Calculated properties

r²SCAN gives Ag2NiGeS4 (space group P1) a molar heat capacity at constant volume at 50 K of 64.8 J/(mol K), a molar heat capacity at constant volume at 100 K of 114.4 J/(mol K), a molar heat capacity at constant volume at 200 K of 164.8 J/(mol K), a molar heat capacity at constant volume at 298 K of 182.4 J/(mol K), a molar heat capacity at constant volume at 600 K of 195.2 J/(mol K) and a molar heat capacity at constant volume at 1000 K of 197.6 J/(mol K).

r²SCAN predicts that monoclinic BaMg₂As₂ (space group C2/m) has a direction-averaged CLTE at 300 K of 12.27 ×10⁻⁶ K⁻¹, a Grüneisen parameter at 300 K of 1.270, an isobaric heat capacity C_p at T = 300 K of 118.90 J/(mol K) and a S(298.15 K) of 169.40 J/(mol K).

r²SCAN predicts that tetragonal Ta₂Nb₃Au (space group P4/mmm) has an energy above the hull (EAH) of 66 meV/atom, an atomization energy per atom of 6.48 eV atom⁻¹, a total DOS at the Fermi energy of 0.95 per eV per atom, a γ_bare of 13.50 mJ/(mol K²), a crystal density of 12.93 g/cc and a formation energy with SOC of -0.054 eV atom⁻¹.

r²SCAN predicts that trigonal SrMgCu₂Ge₂ (space group P-3m1) has an energy above the hull (EAH) of 46 meV/atom, an atomization energy per atom of 3.54 eV atom⁻¹, a total DOS at the Fermi energy of 0.40 per eV per atom, a γ_bare of 5.58 mJ/(mol K²) and a crystal density of 5.60 g/cc.

r2SCAN+rVV10 gives SiC₁.₁₁₁N₀.₆₆₇ glass (ρ = 2.122 g/cm³) (remark: a learned potential made the glass) a vibrational contribution to the entropy at 300 K of 1.40 k_B per atom and a ZPVE of 110 meV/atom.

r2SCAN+rVV10 predicts that Mg2P2Se6 (space group R-3) has a molar heat capacity at constant volume at 50 K of 71 J/(mol K), a molar heat capacity at constant volume at 100 K of 142 J/(mol K), a molar heat capacity at constant volume at 200 K of 203 J/(mol K), a molar heat capacity at constant volume at 298 K of 225 J/(mol K), a molar heat capacity at constant volume at 600 K of 243 J/(mol K) and a molar heat capacity at constant volume at 1000 K of 247 J/(mol K).

r2SCAN+DMFT at 600 K with a fixed double counting predicts that tetragonal Ni₃Pd₂Cu₃ (space group P4mm) (double counting: fixed, bands: r2scan, kelvin: 600) has a minimum of the magnetic-ion character at the VBM and at the CBM (DMFT, 0 if gapless or if the gap is set by a wide band) of 0.00 % and an electronic heat capacity coefficient by DMFT of 57.6 mJ/(mol K²).

PET-OMAD-S (machine-learned potential) gives ZrOSe (space group P4/nmm) a S(298.15 K) of 72.12 J/(mol K).

a learned potential, harmonic, at constant volume, on a structure that the potential relaxed and DFT didn't predicts that trigonal NaSrAsO₄ (space group P31c) has a harmonic phonon heat capacity at 298 K calculated with a machine-learned potential of 133.7 J/(mol K).

r²SCAN gives monoclinic Li₂SeO₄·H₂O (space group P2₁) a molar heat capacity at constant volume at 50 K of 30 J/(mol K), a molar heat capacity at constant volume at 100 K of 66 J/(mol K), a molar heat capacity at constant volume at 200 K of 123 J/(mol K), a molar heat capacity at constant volume at 298 K of 159 J/(mol K), a molar heat capacity at constant volume at 600 K of 204 J/(mol K) and a molar heat capacity at constant volume at 1000 K of 223 J/(mol K).

PBEsol+DMFT predicts that a tetragonal NiAl₅(110) slab (space group P4/mmm) (3.9 Å thin film) has a Sommerfeld parameter γ of 5.214 mJ/(mol K²).

PBEsol+DMFT gives Ti2Mo2C3N (space group R-3m) (on the lattice of Ti2Cr2C3N) a Sommerfeld parameter γ of 6.104 mJ/(mol K²).

r²SCAN predicts that amorphous Ni56Si23Mo21 (remark: a learned potential made the glass) has a D(E_F) of 0.68 per eV per atom and a bare linear-in-T coefficient of the electronic specific heat of 1.9 ×10⁻⁴ k_B/K per atom.

r²SCAN predicts that hexagonal YAuGa (space group P-6m2) has an energy above the hull (EAH) of 15 meV/atom, an atomization energy per atom of 4.37 eV atom⁻¹, a total DOS at the Fermi energy of 0.30 per eV per atom, a γ_bare of 2.13 mJ/(mol K²), a crystal density of 9.49 g/cc and a formation energy with SOC of -0.931 eV atom⁻¹.

r2SCAN+rVV10 predicts that (Al₀.₇₄B₀.₂₆)₂O₃ glass (remark: a learned potential made the glass) has a vibrational contribution to the entropy at 300 K of 1.49 k_B per atom and a ZPVE of 102 meV/atom.

r²SCAN predicts that orthorhombic Nb₂Co₂Ga (space group Immm) has an energy above the hull (EAH) of 149 meV/atom, an atomization energy per atom of 5.18 eV atom⁻¹, a total DOS at the Fermi energy of 0.87 per eV per atom, a γ_bare of 10.20 mJ/(mol K²) and a crystal density of 8.76 g/cc.

r2SCAN+rVV10 predicts that cubic Ca₄As₂Se (space group Fd-3m) has a phonon entropy S_ph(50 K) of 30.1 J/(mol K), a phonon entropy S_ph(100 K) of 88.9 J/(mol K), a phonon entropy S_ph(200 K) of 184.8 J/(mol K), a phonon entropy S_ph(298 K) of 249.2 J/(mol K), a phonon entropy S_ph(600 K) of 368.2 J/(mol K) and a phonon entropy S_ph(1000 K) of 456.4 J/(mol K).

PBEsol+DMFT predicts that tetragonal MgPtPd₂ (space group P4/mmm) ((001) plane strained biaxially by -2%) has a Sommerfeld parameter γ of 8.272 mJ/(mol K²).

r²SCAN predicts that cubic La₃TlC (space group Pm-3m) has an energy above the hull (EAH) of 0.0 meV/atom, an atomization energy per atom of 4.72 eV atom⁻¹, a total DOS at the Fermi energy of 0.55 per eV per atom, a γ_bare of 6.50 mJ/(mol K²), a crystal density of 7.29 g/cc and a formation energy with SOC of -0.440 eV atom⁻¹.

PET-OMAD-S (machine-learned potential) predicts that tetragonal Y₂ZrAs₃ (space group I4/mmm) has a softest optical mode frequency at q = 0 (negative if unstable) of 79.52 cm^-1, a direction-averaged CLTE at 300 K of 14.19 ×10⁻⁶ K⁻¹, a Grüneisen parameter at 300 K of 2.235, an isobaric heat capacity C_p at T = 300 K of 145.92 J/(mol K) and a S(298.15 K) of 204.66 J/(mol K).

r2SCAN+rVV10 gives InSnSb2 (space group R-3m) an energy above the hull (EAH) of 73 meV/atom, an atomization energy per atom of 2.96 eV atom⁻¹, a total DOS at the Fermi energy of 0.53 per eV per atom, a γ_bare of 5.04 mJ/(mol K²), a crystal density of 7.05 g/cc and a formation energy with SOC of -0.036 eV atom⁻¹.

GGA-PBEsol gives Al2Ru (space group P4/mmm) a softest optical mode frequency at q = 0 (negative if unstable) of 124.0 cm^-1, a direction-averaged CLTE at 300 K of 8.959 ×10⁻⁶ K⁻¹, a Grüneisen parameter at 300 K of 1.710, an isobaric heat capacity C_p at T = 300 K of 66.69 J/(mol K) and a S(298.15 K) of 69.75 J/(mol K). As measured, Al2Ru (orthorhombic TiSi2 type, Fddd) has a heat capacity of 62.01 J/(mol K) (ceramic, 300 K, laser flash).

r2SCAN, harmonic, at constant volume gives Ni2GaO4 (space group Fd-3m) a r²SCAN-calculated harmonic lattice heat capacity C_v at 298 K of 137.2 J/(mol K).

r²SCAN predicts that Y2PtAu (space group Pmc21) has an energy above the hull (EAH) of 0.0 meV/atom, an atomization energy per atom of 5.49 eV atom⁻¹, a total DOS at the Fermi energy of 0.56 per eV per atom, a γ_bare of 5.28 mJ/(mol K²), a crystal density of 10.32 g/cc and a formation energy with SOC of -1.160 eV atom⁻¹.

r²SCAN gives tetragonal BaRhAgSn₂ (space group I-4m2) an energy above the hull (EAH) of 105 meV/atom, an atomization energy per atom of 3.83 eV atom⁻¹, a total DOS at the Fermi energy of 0.72 per eV per atom, a γ_bare of 8.50 mJ/(mol K²), a crystal density of 7.58 g/cc and a formation energy with SOC of -0.454 eV atom⁻¹.

r2SCAN+rVV10 predicts that amorphous Si69Al17Ca14 oxide (remark: a learned potential made the glass) has a vibrational contribution to the entropy at 300 K of 1.82 k_B per atom and a ZPVE of 97.6 meV/atom.

PBEsol+DMFT predicts that tetragonal ZrCoPt₂ (space group I4/mmm) has a Sommerfeld parameter γ of 65.48 mJ/(mol K²).

r²SCAN gives CaPt8P2 (space group C2/m) an energy above the hull (EAH) of 0.0 meV/atom, an atomization energy per atom of 5.57 eV atom⁻¹, a total DOS at the Fermi energy of 0.43 per eV per atom, a γ_bare of 11.2 mJ/(mol K²), a crystal density of 15.55 g/cc and a formation energy with SOC of -0.593 eV atom⁻¹.

r²SCAN gives cubic Y₄GaAl₁₂ (space group Im-3m) an energy above the hull (EAH) of 75 meV/atom, an atomization energy per atom of 4.05 eV atom⁻¹, a total DOS at the Fermi energy of 0.38 per eV per atom, a γ_bare of 15.1 mJ/(mol K²) and a crystal density of 3.76 g/cc.

r2SCAN+rVV10 predicts that Te-Si-In glass (21 at.% Si and 11 at.% In, balance Te) (remark: a learned potential made the glass) has a vibrational contribution to the entropy at 300 K of 5.33 k_B per atom and a ZPVE of 26.1 meV/atom.

r²SCAN gives rhombohedral Sc₄NiPdCu₂ (space group R-3m) an energy above the hull (EAH) of 4 meV/atom, an atomization energy per atom of 4.56 eV atom⁻¹, a total DOS at the Fermi energy of 0.72 per eV per atom, a γ_bare of 13.60 mJ/(mol K²) and a crystal density of 5.82 g/cc.

r2SCAN+rVV10 predicts that amorphous C37Si32N31 at 2.604 g/cm³ (remark: a learned potential made the glass) has a vibrational contribution to the entropy at 300 K of 1.140 k_B per atom and a ZPVE of 120 meV/atom.